Simulation summary

crystal, space group, system, method, remark, result, measured
tetragonal CH3CeO7S, "P43, tetragonal", -, r2SCAN+U, -, stiffness coefficient c16 3.4 GPa, -
trigonal Sr3Ru2Sb4O18, "P-31m, trigonal", -, DFT-r2SCAN, -, volume per atom 14.3 Å³/atom, -
hexagonal CeRuSnH2, "P63/mmc, hexagonal", -, DFT-HSE06, -, calculated energy band gap 0.00 eV, -
CdHg2SeTe2, Cmc21, -, r2SCAN+D4, doubtful: it includes the strain energy of another functional's geometry, formation energy -0.33 eV/atom, -
orthorhombic PbTcO4Cl, "Pmn21, orthorhombic", -, r2SCAN shifted to the HSE06 gap, -, "refractive index na at 589 nm 2.34; n (E ∥ b, λ = 589 nm) 2.35; refractive index along the c axis at 589 nm 2.29", -
K2MnBr4, P21/m, -, r2SCAN+U+rVV10, -, nearest-neighbour bond length d(Mn–Br) 2.49 Å; nearest-neighbour bond length d(K–Br) 3.25 Å, -
tetragonal AgInS2, -, -, DFT-r2SCAN, -, calculated largest spacing between adjacent energy levels near the Fermi level 0.820 eV; calculated E_LUMO − E_HOMO 0.820 eV, "band gap 1.87 eV (chalcopyrite, 300 K)"
orthorhombic SmBS3, "Pna21, orthorhombic", -, DFT-r2SCAN, -, maximum longitudinal piezoelectric stress coefficient 0.34 C/m²; maximum longitudinal piezoelectric strain coefficient 3.6 pC/N; highest shear-mode piezoelectric charge coefficient 8.5 pC/N; absolute value of the hydrostatic piezoelectric charge coefficient 2.3 pC/N; maximum longitudinal g coefficient 32.5 mV m/N; largest squared thickness coupling factor 1.0 %, -
tetragonal Hf3Ge, "P42/n, tetragonal", absolute temperature 300 K, DFT-r2SCAN, "metallic, and in good metals electrons carry most of the heat; the lattice part leaves out scattering by electrons, so may be too high", a-axis κph within one 100 nm crystallite 1.4 W/m·K; κL ∥ b (within one 100 nm grain) 1.4 W/m·K; c-axis κph within one 100 nm crystallite 2.2 W/m·K, -
triclinic C18H12AuS12, "P-1, triclinic", -, r2SCAN+rVV10, -, net spin magnetisation including spin-orbit coupling 0.36 μB per formula unit, -
orthorhombic TaWCo3Al3, "Pmm2, orthorhombic", -, AM05, -, N(E) within ~0.2 eV of EF 0.848 states/eV per atom; spin polarization near EF 0.10 %; largest on-site spin moment 0.101 μB, -
Ac4SeS5, Immm, -, r2SCAN+rVV10 shifted to the HSE06 gap, -, n(0) 2.29; optical permittivity ε_opt 5.25; real part of the complex refractive index at 589 nm 2.41; Δn (long-wavelength limit) 0.032; birefringence at 589 nm 0.048; direct optical absorption onset E_onset at 1 μm⁻¹ 2.81 eV, -
monoclinic Sr2ZrSnO6, "Pm, monoclinic", -, DFT-PBEsol, -, lowest optical phonon frequency at Γ (imaginary shown as negative) 55.09 1/cm, -
cubic LuPd2Sn, "Fm-3m, cubic", +0.75% shear deformation between [001] and [110], DFT-HSE06, -, lowest optical phonon frequency at Γ (imaginary shown as negative) 66.45 1/cm, -
K3LiIrO4, C2/c, -, DFT-r2SCAN, -, avg. Bader vol. (K) 19.3 Å3; avg. Bader vol. (Li) 2.8 Å3; avg. Bader vol. (Ir) 20.0 Å3; avg. Bader vol. (O) 16.5 Å3, -
NbFe2Pt9, P4/mmm, -, DFT-r2SCAN, -, electric field gradient (EFG) Vzz at niobium nuclei -0.12 ×10²¹ V/m²; magnitude of e²qQ/h at the Nb site 0.905 MHz; highest Nb NQR frequency 0.147 MHz; electric field gradient (EFG) Vzz at iron nuclei 1.44 ×10²¹ V/m², -
orthorhombic Mg3(BO3)2, "Pnnm, orthorhombic", -, "r2SCAN+U, scaled to measurement", -, r2SCAN+U-derived photon energy of Mn(II) emission 1.82 eV, -
powellite (CaMoO4), -, substitutional Mn impurity at the Mo site, r2SCAN with HSE06 band edges, further charges may be stable, "ZPL energy for hole capture by the -1 charge state 2.57 eV; relaxation energy E_rel (hole capture, initial charge -1) 0.90 eV; average phonon energy ⟨ħω⟩ for hole trapping at a defect of charge -1 74 meV; lower limit on the Huang–Rhys factor for hole capture by a center of charge -1 12.2; classical nonradiative hole-trapping barrier (defect charge -1 before capture) 0.77 eV; PL peak position for radiative hole capture by the -1 charge state 1.67 eV", -
rhombohedral YZnPO, "R-3m, rhombohedral", substitutional Zr impurity at the Y site, DD-RSH-CAM, -, ε(+1/0) − Ev 1.77 eV; Ec − ε(+1/0) 0.51 eV; ε(0/−1) − Ev 1.82 eV; Ec − ε(0/−1) 0.46 eV; ε(−1/−2) − Ev 2.23 eV; Ec − ε(−1/−2) 0.05 eV, -
zinc-blende GaN, F-43m, -, DFT-r2SCAN, -, volume per atom 11.4 Å³/atom, GaN (P63mc): volume 11.52 Å³/atom (diffraction)
3R delafossite YCuO2, -, substitutional Mg impurity at the Cu site, DFT-HSE06, further charges may be stable, ε(+1/0) − Ev 2.59 eV; Ec − ε(+1/0) 1.33 eV; ε(0/−1) − Ev 2.87 eV; Ec − ε(0/−1) 1.05 eV; ε(−1/−3) − Ev 3.74 eV; Ec − ε(−1/−3) 0.17 eV, -
tetragonal ZrNbRu2, "P4/mmm, tetragonal", -, DFT-r2SCAN, -, electric field gradient (EFG) Vzz at zirconium nuclei -0.46 ×10²¹ V/m²; η of the EFG at Zr 0.00; magnitude of e²qQ/h at the Zr site 1.98 MHz; highest Zr NQR frequency 0.593 MHz; electric field gradient (EFG) Vzz at niobium nuclei -0.27 ×10²¹ V/m²; η of the EFG at Nb 0.00, -
monoclinic Cu2MgSiSe3S, "Cm, monoclinic", electrons, HSE06 + SOC, -, peak thermoelectric power factor per relaxation time at 300 K 2.6 ×10¹⁰ W/(m K² s); peak thermoelectric power factor per relaxation time at 600 K 12 ×10¹⁰ W/(m K² s); peak thermoelectric power factor per relaxation time at 900 K 30 ×10¹⁰ W/(m K² s), -
orthorhombic FeInZrSe3, "Cmcm, orthorhombic", -, DFT-r2SCAN, -, electric field gradient (EFG) Vzz at zirconium nuclei 1.69 ×10²¹ V/m²; η of the EFG at Zr 0.08; magnitude of e²qQ/h at the Zr site 7.18 MHz; highest Zr NQR frequency 2.15 MHz, -